Simulation summary

CuCaBa$_{2}$Sb$_{2}$F$_{14}$ (C2/c, no. 15) by r²SCAN -> J$_{s}$ 0.038 T
CS2 (P42/mnm) by HISS (remark: doubtful) -> CBM effective mass 0.99 m_0
Pd2Si on InGaAs2(001) by r2SCAN with HSE06 band edges (remark: this method failed a lab check: a barrier's change between two contacts on one III–V crystal; this method failed a lab check: a barrier's change between two nitrides or other such compounds on Si or Ge) -> E$_{c}$ − E$_{F}$ at the interface -0.01 eV, E$_{F}$ − E$_{v}$ at the interface 0.53 eV
CaMnOS (Cmc21), (100) surface, 5.6 Å film by HSE06 (remark: not the ground state) -> average nearest-neighbour interatomic distance 2.123 angstrom, film thickness (nucleus to nucleus) 4.093 angstrom, minimum nearest-neighbour distance 1.890 angstrom
Ir$_{2}$EuLaB$_{2}$N$_{2}$ (P4mm, no. 99), 151Eu Mössbauer spectroscopy by r²SCAN -> europium isomer shift referenced to EuF$_{3}$ -6.4 mm/s
Ni$_{13}$Nd$_{3}$B$_{2}$ (P6/mmm, no. 191) by revPBE -> atomic volume 13.7 Å^3/atom [measured: volume 13.14 Å³/atom (diffraction)]
C2/m Ni3Sn4(001) on Fm-3m SnF3(100) by r2SCAN+rVV10 (remark: this method failed a lab check: work of separation) -> work of interfacial separation 0.376 J m⁻²
BaTiV2O8 (C2/m) by r²SCAN -> elastic stiffness constant C$_{46}$ -6.9 GPa
GaB$_{3}$PAs$_{3}$ (Cm, no. 8) by PET-OMat-S (machine-learned potential) -> lowest zone-center optical phonon frequency (negative if imaginary) 85.37 cm⁻¹
Au$_{2}$Ca (Imma, no. 74) by r²SCAN -> compression modulus 76 GPa
Sr2TiRuO6 (I4/m) by r²SCAN -> J$_{s}$ 0.19 T, spin polarization P at the Fermi energy -100 %
Sb$_{2}$TeSe$_{2}$ (R3m, no. 160), point defect N$_{\mathrm{Se}}$, 3a site at x = 0, y = 0, z = 0.83, growth conditions giving the lowest defect formation energy by r2SCAN+rVV10 with HSE06 band edges -> ΔH$_{f}$ (E$_{F}$ = E$_{VBM}$ + E$_{g}$/2) 2.45 eV
Au$_{2}$LaGe$_{2}$ (I4/mmm, no. 139) by revPBE+D3 -> atomic volume 20.2 Å^3/atom
nitrogen (C2/c, no. 15) by revPBE0 -> calculated minimum direct band gap 10.56 eV [measured: N2 (Pa-3): optical gap 8.5 eV (film, 6 K, VUV absorption)]
fcc Pd(100) grown on orthorhombic RbO(011) by r2SCAN+rVV10 -> minimum interfacial distance 3.18 angstrom, interfacial dipole energy 3.38 eV
silicon pyrophosphate (P6$_{3}$/m, no. 176), -1% (0001) biaxial strain by WC -> m$_{h}$* (harmonic average over directions) 1.826 m_0